formula	space group	case	functional	result	experimental value
rutile stannic oxide	-	-	r²SCAN+rVV10	directionally averaged hole effective mass (harmonic mean) 1.412 m0	-
CsCl-type ruthenium aluminide	-	-	DFT (PBE)	volume per atom 13.6 A^3/atom	volume 13.39 Å³/atom (diffraction)
LaIr3Zn2	P6/mmm	-	DFT (r2SCAN)	mass density 13.46 g cm⁻³; crystal binding energy relative to isolated atoms 5.22 eV/atom; density of states at the Fermi level 0.64 per eV per atom	-
CdCl2-type CoCl2	R-3m	sheet, 2 layers	vdW-DF-cx	cleaving energy 0.29 J/m^2	-
CsBrCl₄	P1̄, no. 2	-	DFT (r2SCAN)	ΔHf -0.88 eV/atom	-
BeZnS₂	P3m1, no. 156	-	DFT (PBEsol)	lowest q = 0 optical phonon frequency ν_opt (minus sign if imaginary) 107.4 1/cm; ε∞ (isotropic average) 5.693; average lattice thermal conductivity at 300 K 31.64 W m-1 K-1; κL perpendicular to c at 300 K 34.38 W m-1 K-1; phonon thermal conductivity along the c-axis at 300 K 26.18 W m-1 K-1; lattice thermal conductivity (κxx + κyy + κzz)/3 at 300 K with one isotope per element 34.11 W m-1 K-1	-
ordered AlP₀.₂₅As₀.₇₅	Pmm2, no. 25	(001)-plane biaxial strain: +1%	DFT (PBEsol)	lowest q = 0 optical phonon frequency ν_opt (minus sign if imaginary) 86.50 1/cm	-
Cu₃AsS₄	I4̄2m, no. 121	in the Cu₃SbS₄ lattice	DFT (r2SCAN)	N(E) within ~0.2 eV of EF 0.124 states/eV per atom	-
CoSn2	I4/mcm	(101) surface, 10.2 Å film	r²SCAN+rVV10	work function φ 4.45 eV	-
Hg₃Te₂Se	C2, no. 5	-	G0W0 with spin-orbit coupling	computed band-gap energy 1.04 eV	-
Cu₂NiO₄	P2/m, no. 10	-	DFT (r2SCAN)	mass density 5.30 g cm⁻³; signed distance to the hull of all other phases (positive above) 101 meV/atom; crystal binding energy relative to isolated atoms 4.14 eV/atom; density of states at the Fermi level 0.30 per eV per atom	-
WMoSe₃Te	C2/m, no. 12	2D form, 2 monolayers	MACE-MPA-0+D3(BJ) (machine-learned potential)	cleaving energy 0.54 J/m^2	-
NaMn₂InS₄	P3̄m1, no. 164	-	DFT (r2SCAN)	magnetization allowing for noncollinear spins 0.00 T; net magnetisation per magnetic atom with non-collinear spins allowed 0.00 Bohr magnetons	-
Na2BaO	P4/nmm	-	r²SCAN+rVV10	ΔHf -1.35 eV/atom	-
Li₂SnSiS₄	Cm, no. 8	-	r²SCAN+rVV10	mass density 2.93 g cm⁻³; signed distance to the hull of all other phases (positive above) 14 meV/atom; crystal binding energy relative to isolated atoms 4.00 eV/atom	-
KFeF4	I41/a	-	r²SCAN+U	maximum local moment m_max 3.91 Bohr magnetons; μ_0M_s 0.00 T; min(E_non-FM) − EFM -4 meV per magnetic atom	-